Simulation summary

BLYP run on NaBaP3O9 in P212121 finished: lattice constant a = 5.981 Å, lattice constant b = 11.391 Å, lattice constant c = 12.593 Å [lab value: a = 5.785, b = 11.055, c = 12.278 Å (diffraction, on the paper's own axes)]